{"compound": "tetragonal PdK2H2", "space_group": "I4/mmm, No. 139", "method": "DFT-r2SCAN", "minimum direct band gap in r2SCAN (starting point of the model) [eV]": 1.50}
{"compound": "Sr2CuInO3S", "space_group": "P4/nmm", "method": "DFT-r2SCAN", "minimum direct band gap in r2SCAN (starting point of the model) [eV]": 1.19, "expt.": "band gap 2.29 eV (powder, diffuse reflectance)"}